First-principles data

According to PBEsol, the (1 1 0) surface of TiNbVSn in #216 (6.8 Å slab) has a net spin moment of 0.16 μB/atom. At the r2SCAN level, Pd2TiO6 in P42/mnm shows a net spin moment of 0.00 μB/atom. Measurements on ZnCr2Se4 (Fd-3m) find a saturation moment per atom of 0.82 μB (spinel, in a saturating field, 5 K, magnetometry). According to optB86b-vdW, ZnCr2Se4 in #227 has a net spin moment of 0.86 μB/atom. At the r2SCAN+rVV10 level, Cd4Te3S in P3m1 shows a net spin moment of 0.00 μB/atom. According to PBEsol0, Cs2MoOF5 in #107 (biaxially strained by -3.6% in the (001) plane, cell otherwise fixed) has a net spin moment of 0.11 μB/atom. At the r2SCAN level, ErHfZnSi2 in Pmm2 (remark: 4f moments left out) shows a net spin moment of 0.00 μB/atom. According to r2SCAN, BaSrAlTaO6 in #194 has a net spin moment of 0.00 μB/atom. According to r2SCAN, Rb3Na2PuF9 in #164 has a net spin moment of 0.27 μB/atom. According to r2SCAN+U, NbVO4 in C2/m has a net spin moment of 0.00 μB/atom. According to r2SCAN, Co2IrSi in #216 has a net spin moment of 0.81 μB/atom. According to r2SCAN, AuInCr4S8 in F-43m has a net spin moment of 0.86 μB/atom. At the r2SCAN level, Sc2AgAl3 in #69 shows a net spin moment of 0.05 μB/atom. According to r2SCAN+U, Ni2ZrO5 in #1 has a net spin moment of 0.25 μB/atom. According to r2SCAN, NbF in #12 has a net spin moment of 0.00 μB/atom. At the r2SCAN level, Sr2La2MgRuO8 in #2 shows a net spin moment of 0.00 μB/atom. At the r2SCAN+U+rVV10 level, farringtonite-type Co3(PO4)2 shows a net spin moment of 0.00 μB/atom.